Calculated properties

At the rVV10 level, a sheet of ordered MoS<sub>1.5</sub>Se<sub>0.5</sub> (Pm, #6) (2-layer-thick film) shows a cleaving energy of 0.48 J/m^2.

According to r2SCAN, α-lithium nitridovanadate has a ΔH<sub>f</sub> of -0.91 eV per atom.

According to r2SCAN, Os<sub>2</sub>La<sub>7</sub>Ca<sub>11</sub> (Amm2, #38) has a ΔH<sub>f</sub> of -0.05 eV per atom.

According to GW (G0W0@PBE), ordered Sc<sub>0.25</sub>Al<sub>0.75</sub>N (P3m1, #156) has a calculated smallest direct gap of 4.462 eV.

According to GW (G0W0@PBEsol), rutile-type silica has a calculated energy band gap of 8.25 eV. Experiment gives SiO2 (P42/mnm) an optical gap of 8.75 eV (single crystal, 290 K, optical absorption threshold).

At the r2SCAN level, SnCs<sub>2</sub>S<sub>3</sub> (Cmcm, #63) shows an optical permittivity ε<sub>opt</sub> of 4.04.

According to PBEsol, W<sub>2</sub>BSi (P-6m2, #187) has a bulk modulus B of 269 GPa.

According to r2SCAN, CaK<sub>2</sub>C<sub>4</sub> (Pn-3m, #224) has a ΔH<sub>f</sub> of 0.23 eV per atom.

According to r2SCAN, sodium tripolyphosphate (Na<sub>5</sub>P<sub>3</sub>O<sub>10</sub>) (C2/c, #15) has a bulk modulus B of 49 GPa.

At the r2SCAN level, CsY3Zn4Te2 (P-6m2) shows a charge-current spin polarization P<sub>j</sub> (majority spin positive) of 0.0 %, a lowest Drude plasma frequency in any crystal direction of 0.52 eV, an ω<sub>p</sub> (maximum over directions) of 2.47 eV, a ρλ of 54.1 10⁻¹⁶ Ω m², a ρ × λ (best axis) of 38.7 10⁻¹⁶ Ω m² and a resistivity × electron MFP, worst axis of 269.2 10⁻¹⁶ Ω m².

According to PBEsol, C (Fd-3m) (+0.8% uniaxial strain along [001]) (remark: without LO-TO splitting) has a highest Γ-point phonon frequency of 1304 cm-1. Experiment gives unstrained C (diamond, Fd-3m) a highest zone-centre phonon of 1331 cm⁻¹ (Raman).

According to r2SCAN, V<sub>2</sub>BaH<sub>6</sub> (Fd-3m, #227) has a crystallographic density D<sub>x</sub> of 4.22 g/cm3 and a cohesive energy of 3.26 eV per atom.

According to r²SCAN+U, P2-sodium cobalt oxide (temperature: 300) has a lattice thermal conductivity along the most conductive direction at room temperature (BTE, r2SCAN+U) of 53.67 W m-1 K-1, a smallest eigenvalue of the κ<sub>lat</sub> tensor (r2SCAN+U, T = 300 K) of 12.68 W m-1 K-1, a maximum-to-minimum directional phonon thermal conductivity ratio at room temperature from r²SCAN+U of 4.2, a r2SCAN+U BTE mean phonon thermal conductivity at room temperature neglecting phonon-isotope scattering of 40.04 W m-1 K-1, a mean relative phonon linewidth at room temperature (r2SCAN+U) of 0.8 % and a r2SCAN+U BTE 4ph share of heat-carrying phonon scattering at room temperature of 9 %.

According to PBEsol, LaCu2 (P6/mmm) has a ΔH<sub>f</sub> of -0.17 eV per atom.

At the r2SCAN level, CdPtSc (I4mm, #107) shows an electron-phonon resistivity at 300 K of 32.4 uOhm cm.

At the PBEsol level, Ca<sub>3</sub>NaN (P3m1, #156) shows a lowest Drude plasma frequency in any crystal direction of 0.92 eV, an ω<sub>p</sub> (maximum over directions) of 3.56 eV, a v<sub>F</sub> (rms) of 4.46 10⁵ m/s, a ρλ of 25.9 10⁻¹⁶ Ω m², a ρ × λ (best axis) of 18.0 10⁻¹⁶ Ω m² and a resistivity × electron MFP, worst axis of 203.6 10⁻¹⁶ Ω m².